First-principles data

With DFT-PBEsol, we obtain for Hg2 Pb1 S4 Zn1 [R3m] a volume per atom of 26 Å3/atom.
Calculations on Hg1 S8 [P1] (spin-paired calculation) with r2SCAN+rVV10 yield a volume per atom of 25 Å3/atom.
When Pu (Fm-3m) is measured, the volume is 24.89 Å³/atom (diffraction). Calculations on Pu (plutonium) [P2₁/m] with DFT-PBEsol (remark: doubtful) yield a volume per atom of 17 Å3/atom.
In experiments on GeO2 (P42/mnm), the volume is 9.26 Å³/atom (diffraction). With DFT-r2SCAN, we obtain for GeO₂ (germanium oxide) [R32] a volume per atom of 19 Å3/atom.